{"compound": "HgP₂", "space_group": "C2/m", "method": "r2SCAN+rVV10", "V/N [Å³ per atom]": 21.2}
{"compound": "Y₃Al", "space_group": "Pm-3m", "method": "LDA", "remark": "doubtful: it includes the strain energy of another functional's geometry", "formation enthalpy [eV/atom]": -0.20}
{"compound": "schreibersite (triiron phosphide)", "method": "r²SCAN", "K0 [GPa]": 179, "lab value": "bulk modulus 162.4 GPa (tetragonal schreibersite-type, 300 K, single-crystal and powder XRD in diamond anvil cell)"}
{"compound": "Rb2KUSe4", "space_group": "P2/m", "method": "HSE", "computed smallest direct band-gap energy Eg,dir [eV]": 1.79}
{"compound": "CoAs₂O₆(10-12) surface", "space_group": "P-31m", "system": "O-terminated, with As beneath", "method": "r2SCAN+U", "outward shift δz of outer O atoms with respect to mid-slab [Å]": 0.10}
{"compound": "SrMg₁₁Ni", "space_group": "C2/m", "method": "r²SCAN", "optical dielectric constant (real part, 633 nm)": -20, "ε″(633 nm)": 17}
{"compound": "Ca4Al2N", "space_group": "I41/amd", "method": "r²SCAN", "L*": 73, "a* (CIELAB colour)": 0.00, "b*": -6, "CIE 1976 a,b chroma": 6}
{"compound": "RbMnCmWO6", "space_group": "P21", "method": "r2SCAN+U", "unsigned on-site spin magnetic moment (Mn, w/ SOC) [Bohr magnetons]": 4.06, "abs(ms) on Cm (SOC) [Bohr magnetons]": 6.21, "total spin magnetic moment with spin-orbit coupling [μB per formula unit]": 1.84}
{"compound": "PdTlAs", "space_group": "P4/nmm", "method": "r²SCAN", "K0 [GPa]": 29}
{"compound": "KV₂S₂O", "space_group": "P4/mmm", "system": "+1.6% (001) biaxial strain", "method": "PET-OMat-S (machine-learned potential)", "V/N [Å³ per atom]": 19.7}
{"compound": "KLiSO4", "space_group": "P31c", "method": "r²SCAN", "zz component of the K electric-field-gradient tensor in its principal axis system [×10²¹ V/m²]": -1.50, "electric field gradient asymmetry η at the potassium nucleus": 0.01, "magnitude of CQ(K) [MHz]": 2.19, "highest NQR transition frequency for K [MHz]": 1.09, "zz component of the Li electric-field-gradient tensor in its principal axis system [×10²¹ V/m²]": 0.053, "electric field gradient asymmetry η at the lithium nucleus": 0.00}
{"compound": "marcasite-type osmium diantimonide", "method": "r²SCAN", "E_hull [meV/atom]": 0.0, "atomisation energy per atom [eV/atom]": 4.46, "D_calc [g/cc]": 11.07, "formation energy with SOC [eV/atom]": -0.047, "lab value": "density 11.291 g/cm³ (loellingite), formation enthalpy -22.2 kJ/mol (powder, high-temperature direct synthesis calorimetry)"}
{"compound": "Sr(BF₄)₃", "space_group": "P6₃/m", "method": "r²SCAN", "4d-projected local density of states at the Fermi level per eV per strontium atom": 0.008, "2p-projected local density of states at the Fermi level per eV per boron atom": 0.003, "2p-projected local density of states at the Fermi level per eV per fluorine atom": 0.94}
{"compound": "Cu2HgSnTe3S", "space_group": "Cm", "system": "neutral Te vacancy, site 4b at 0.13 0.25 0.77, Te-rich", "method": "r2SCAN+rVV10", "ΔEf [eV]": 1.39}
{"compound": "Al4TiO8", "space_group": "C2/m", "system": "Nb on Ti's site", "method": "r2SCAN with HSE06 band edges", "remark": "further charges may be stable", "zero-phonon line energy E_ZPL for capture of a hole by the defect with charge 0 [eV]": 3.24, "reorganisation energy λ for hole capture by a centre of charge 0 [eV]": 0.64, "mean phonon energy of the q → q + 1 hole-capture transition with q = 0 [meV]": 101, "lower bound on the Huang–Rhys factor S for hole capture in charge state 0": 6.3, "classical activation energy for non-radiative capture of a hole by the defect with charge 0 [eV]": 2.66, "peak emission energy Eem for hole capture at charge 0 (if radiative) [eV]": 2.60}
{"compound": "Hf₈Sn₇O₃₂N", "space_group": "Fmmm", "method": "r2SCANh", "net magnetic moment μ [Bohr magnetons per atom]": 0.02}
{"compound": "Ag₂AuBi", "space_group": "P4/mmm", "method": "r²SCAN", "interband part of Im ε(ω) at a photon energy of 3 eV": 9.0, "interband part of Im ε(ω) at a photon energy of 5 eV": 5.8}
{"compound": "Sc₂RuPt", "space_group": "P4/mmm", "method": "r²SCAN", "L*": 76, "a* (CIELAB colour)": 6, "b*": 13, "CIE 1976 a,b chroma": 14}
{"compound": "WSe₂/Mo₀.₅W₀.₅Te₂ van der Waals heterostructure", "method": "r2SCAN+rVV10 with HSE06 band edges", "remark": "this method failed a lab check: barrier for holes", "band offset VBM(Mo₀.₅W₀.₅Te₂) − VBM(WSe₂) [eV]": 0.283}
{"compound": "NbMnIr2", "space_group": "P4/mmm", "method": "r²SCAN", "free-carrier plasma energy without interband screening [eV]": 3.94, "minimum Drude plasma frequency over polarization directions [eV]": 3.52, "lowest bulk plasmon energy [eV]": 14.09, "solar absorptance αs (opaque) [%]": 40, "daylight transmittance of a 10 nm film [%]": 12, "energy width ΔE of the hyperbolic window [eV]": 0.00}
{"compound": "Li₅CuO₄", "space_group": "C2/m", "system": "(100) plane strained biaxially by -1.5%, remaining dimensions unchanged", "method": "PBEsol+U", "computed bandgap energy [eV]": 0.90}
{"compound": "Li₄CuMn₃(PO₄)₄", "space_group": "Pm", "method": "r2SCAN+U", "V/N [Å³ per atom]": 10.6}
{"compound": "Sr₃Mg₂In₉", "space_group": "Immm", "method": "r²SCAN", "DOS at EF [per eV per atom]": 0.40}
{"compound": "NbNiRu₂", "space_group": "P4/mmm", "method": "r²SCAN", "L*": 85, "a* (CIELAB colour)": 0.00, "b*": -1, "CIE 1976 a,b chroma": 1}
{"compound": "Nb₂NiTe₅", "space_group": "Cmcm", "method": "r2SCAN+rVV10", "unscreened plasma frequency [eV]": 1.00, "r.m.s. Fermi speed [×10⁵ m/s]": 2.05, "figure of merit ρ0λ [×10⁻¹⁶ Ω m²]": 117, "minimum plasma energy ħω_p [eV]": 0.33, "Drude plasma energy (maximum over directions) [eV]": 1.47, "figure of merit ρλ along the optimal transport axis [×10⁻¹⁶ Ω m²]": 59.9}
{"compound": "Ho₂RhGe₂", "space_group": "C2/m", "method": "r²SCAN", "K0 [GPa]": 106}
{"compound": "NaAgTeSe3", "space_group": "P21/m", "method": "r2SCAN+rVV10", "zz component of the Te electric-field-gradient tensor in its principal axis system [×10²¹ V/m²]": -7.04, "electric field gradient asymmetry η at the tellurium nucleus": 0.30}
{"compound": "MgZrZn₂", "space_group": "P4/mmm", "method": "r²SCAN", "computed bandgap energy [eV]": 0.00}
{"compound": "Fe₃GaPb₂", "space_group": "P6/mmm", "method": "MACE-MPA-0 (machine-learned potential)", "C44 [GPa]": 33.96, "highest zone-center phonon frequency of the computed cell [cm⁻¹]": 210.8, "ν (Hill average)": 0.305, "longitudinal acoustic velocity (polycrystalline average) [km/s]": 3.839, "aggregate shear-wave velocity VS [km/s]": 2.033, "ΘD (elastic) [K]": 254.1}
{"compound": "ZrPdAgZn", "space_group": "F-43m", "method": "r²SCAN", "DOS at EF [per eV per atom]": 0.69}
{"compound": "Ia-3 Lu₂O₃(110) on top of Ia-3 Sc₂O₃(110)", "method": "r2SCAN+rVV10 with HSE06 band edges", "band offset VBM(Lu₂O₃) − VBM(Sc₂O₃) [eV]": 0.00, "band offset CBM(Lu₂O₃) − CBM(Sc₂O₃) [eV]": 0.03}
{"compound": "ordered Ga₀.₇₅Al₀.₂₅Sb", "space_group": "P-43m", "method": "r2SCAN+rVV10", "B/G": 1.65, "longitudinal wave speed cL [km/s]": 4.40, "transverse elastic wave velocity vt [km/s]": 2.55, "average speed of sound [km/s]": 2.83, "Debye temperature θD [K]": 275, "κph,min [W/(m·K)]": 0.56}